1. TaNbP2O10 in P4mm: AM05 (remark: doubtful: it includes the strain energy of another functional's geometry) E_form -2.50 eV atom⁻¹
2. NbSe2Br2 in C2/m: r²SCAN, averaged at 300 K avg. mh* 2.04 m_e
3. cubic Mg₂SiSe₄ in No. 227: PET-OMAD-S+D3(BJ) (machine-learned potential) wavenumber of the lowest-lying optical phonon at the Brillouin zone centre (negative if imaginary) 68.44 cm^-1
4. monoclinic Li₂LuSbS₄ in No. 5: DFT-HSE06 E_form -1.35 eV atom⁻¹
5. orthorhombic CuHg₂S₂I in No. 36: DFT-HSE06 computed VBM–CBM gap 0.82 eV
6. tetragonal Na₃TbTl₄ in No. 119: PBEsol, at 300 K with vibrations PBEsol volume at 300 K including vibrational effects 26.38 Å3/atom
7. tetragonal ScCu₂GeSi in No. 129, compare: mixture: DFT (LDA) V0 (LDA) 14.31 Å3/atom, LDA formation energy -0.507 eV atom⁻¹
8. monoclinic RbAlGe₂O₆ in No. 12: DFT-r2SCAN density 4.10 g/cm³, decomposition energy ΔEd (compound minus competing phases) 43 meV per atom, E_coh 5.15 eV atom⁻¹
9. hexagonal TiCo₃B₂ in No. 191, no spin: DFT-r2SCAN V/N 9.6 Å3/atom
10. 580 °C-grown Ge with 10^19.8/cm³ Ga doping: VASP (PBEsol with hybrid band edges) log10 of the hole concentration in cm⁻³ 19.80, acceptor energy level 0.00817 eV
11. tetragonal Ti₄Tc in No. 87: DFT-r2SCAN bulk modulus B 136 GPa, G-modulus 58 GPa, elastic modulus 152 GPa
12. C14 YOs₂: DFT-r2SCAN E_form -0.33 eV atom⁻¹ [measured: formation enthalpy -74.4 kJ/mol, or -0.257 eV/atom (powder, direct synthesis calorimetry at 1473 K)]
13. Sc2ClF5 in Pm: r²SCAN+rVV10 density 2.42 g/cm³, E_coh 5.70 eV atom⁻¹
14. cubic beryllium carbide in No. 225, -1.6% biaxial strain in the (001) plane: DFT-PBEsol polycrystalline longitudinal sound velocity 14.91 km/s, transverse acoustic velocity vT in polycrystalline form 9.975 km/s, Debye temperature from elastic constants 1742 K
15. wurtzite BeSe in P63mc: DFT-r2SCAN incompressibility 79 GPa [measured: BeSe (zinc blende (B3), F-43m): bulk modulus 92.2 GPa (powder, 300 K)]
16. A15 V3Sn in Pm-3n: DFT-PBEsol average DOS within approximately ±0.2 eV of the Fermi level 1.454 states/eV per atom, arithmetic mean of the Voigt and Reuss shear moduli 11.44 GPa, Hill Young's modulus EH 33.59 GPa, stiffness matrix element C11 224.3 GPa, stiffness matrix element C12 156.9 GPa, stiffness matrix element C44 4.40 GPa
17. monoclinic PdGeS₃ in No. 12: r²SCAN+rVV10 total magnetic moment per atom 0.00 μB per atom
18. Rb2PtTe2 in Immm, temperature: 300, bands: hse06, carriers: holes, doping: 19: perturbation theory (r²SCAN) ε∞ (AMSET input) 6.2
19. alpha-lithium metaborate: DFT-HSE06 computed VBM–CBM gap 7.41 eV [measured: optical gap 7.56 eV (vacuum-UV transmission cutoff)]
20. WNb in Pm-3m, on the lattice of WMo: DFT-PBEsol nearest-neighbor distance averaged over all atoms 2.719 angstrom, ⟨d⟩ from the Nb site to its 8 NNs 2.719 angstrom
21. orthorhombic Al₂TeSe₂ in No. 36: DFT-HSE06 computed minimum direct band gap 2.81 eV
22. orthorhombic TbIrGe₂ in No. 71: DFT-r2SCAN density 10.86 g/cm³, decomposition energy ΔEd (compound minus competing phases) -32 meV per atom, DOS at the Fermi level 0.28 per eV per atom
23. tetragonal WMoCuAl₅ in No. 123: DFT-PBEsol (remark: without LO-TO splitting) ω_max(Γ) 393 cm^-1
24. tetragonal SrNdCrO₄ in No. 107: r²SCAN+U E_form -3.14 eV atom⁻¹
25. orthorhombic titanium in No. 63: EAM (force field) V/N 17.9 Å3/atom [measured: Ti (P63/mmc): volume 17.66 Å³/atom (diffraction)]
26. orthorhombic Mo₂Ga₃B₂ in No. 65: DFT-r2SCAN incompressibility 198 GPa
27. tetragonal lithium aluminum disulfide in No. 141: DFT-r2SCAN total magnetic moment per atom 0.00 μB per atom
28. SrBeSi in P63/mmc: DFT-r2SCAN G-modulus 50 GPa, elastic modulus 118 GPa
29. monoclinic PbHgMoO₅ in No. 15: DFT-r2SCAN V/N 16.8 Å3/atom
30. rock salt silver chloride: DD-r²SCANH with spin-orbit coupling computed VBM–CBM gap 3.22 eV [measured: band gap 3.0 eV]
31. NaSmSe2 in R-3m: DFT-r2SCAN ε_elec from r2SCAN 5.61
32. trigonal BeCdSSe in No. 156, -1.5% biaxial strain in the (0001) plane: revPBE electron effective mass 0.17 m_e